We ran DFT-LDA on Hf1 S4 V1 (#187) and found that its calculated electronic band gap is 0.0 eV.
We ran HSE on Ge1 Ru1 (#166) (in the unit cell of PtGe) and found that its calculated electronic band gap is 0.0 eV. In the lab, unstrained Ge1 Ru1 (B20 cubic, P213) shows a band gap of 0.15 eV (ceramic, electrical resistivity).
When In4AlSb5 (I-4m2) is calculated with HSE, the calculated electronic band gap is 0.6 eV.
We ran HSE on Br5 F1 Hf1 Rb2 (#107) and found that its calculated electronic band gap is 4.3 eV.
When Cu1 Se1 (#129) (spin-paired calculation) is calculated with r2SCAN+rVV10, the calculated electronic band gap is 0.0 eV.
When As2P (Cm) is calculated with HSE, the calculated electronic band gap is 0.7 eV.
When the (11-20) facet of Ag1 Rh2 Sr6 (#162) (thickness t = 11.0 Å) is calculated with HSE, the calculated electronic band gap is 0.0 eV.
We ran r²SCAN on Fe1 V7 (#139) and found that its calculated electronic band gap is 0.0 eV.
When BeHg3SeTe3 (R3m) is calculated with HSE, the calculated electronic band gap is 0.2 eV.
We ran TPSS on Ba1 Ca1 O4 (#67) (2/2 superlattice) and found that its calculated electronic band gap is 2.6 eV.
We ran DD-r2SCANH with spin-orbit coupling on Na2Bi4O7 (P-1) and found that its calculated electronic band gap is 3.9 eV.
When Na1 Nb1 O3 (#99) (+3.6% shear deformation between [001] and [110]) is calculated with HSE, the calculated electronic band gap is 3.4 eV. Experimentally, unstrained Na1 Nb1 O3 (Pbcm) has a band gap of 3.28 eV (approximate).